DFT results

formula, space group, system, experiment, method, result
tetragonal Ba2CoSbO6, I4/mmm, for T = 300 K, -, r2SCAN+U, cubic-to-harmonic force ratio in percent at classical thermal displacements 16; percentage contribution of four-phonon processes to the scattering of heat-carrying phonons 10; percentage contribution of tunneling to thermal conductivity 7
tetragonal AgHg2AlTe4 (silver mercury aluminum telluride), I-42m, at 1.5 GPa, -, HSE, computed lowest direct bandgap 1.023 eV
Pt3In2Ge, Cmcm, -, -, r²SCAN, shortest Pt–Ge distance 2.53 Å; shortest Pt–In distance 2.78 Å
monoclinic Ir3Si5 (iridium silicide), P2_1/c, "(0 1 0) face, outermost layer Si, subsurface half a plane of Ir2Si2 and 2 Ir, from the bulk band edges", -, HSE, surface ionisation energy 5.30 eV
α′-NaV2O5, -, -, "optical gap = 0.9 eV (single crystal, 300 K, ellipsometry)", r2SCAN0, computed smallest direct gap 2.43 eV
rhombohedral NaAg2ScCl6 (sodium silver scandium chloride), R3, -, -, GGA-PBEsol, formation enthalpy -1.42 eV atom⁻¹
C2/m Ti8Se3(001) on F-43m AlP(110), -, -, -, r2SCAN+rVV10, minimum distance across the interface d_min 2.49 Å; interface dipole potential -0.92 eV
triclinic CaMn2O4 (calcium manganese oxide), P-1, -, "CaMn2O4 (marokite, Pbcm): density = 4.64 g/cm³ (measured specific gravity)", r2SCAN+U, energy above the hull (EAH) 65 meV/atom; calculated density 4.06 g/cc
trigonal K3MgNi2F9 (potassium magnesium nickel fluoride), P-3m1, -, -, r2SCAN+U, Néel temperature 60 K; magnetic transition temperature (MFA) 135 K; paramagnetic Curie temperature θp -142 K; energy span of the magnon dispersion 35 meV; maximum magnon velocity 12 km s⁻¹; lowest spin-wave speed c_min 3.4 km s⁻¹
rhombohedral ordered Cd0.5Zn0.5Te, R3m, "neutral Zn vacancy defect, Zn-rich regime", -, r2SCAN+rVV10, energy of formation with atoms fixed at their unrelaxed positions 2.69 eV; ΔM_net 0.0 μB
C9H11BO4, P-1, -, -, r2SCAN+rVV10, zz component of the B electric-field-gradient tensor in its principal axis system 2.72 ×10²¹ V/m²; asymmetry parameter η of the B EFG tensor 0.59; B quadrupolar coupling magnitude 2.67 MHz; highest pure quadrupole resonance frequency of boron 1.41 MHz
K7SrY2B15O30, R32, -, -, r²SCAN, r²SCAN bandgap excluding SOC 5.06 eV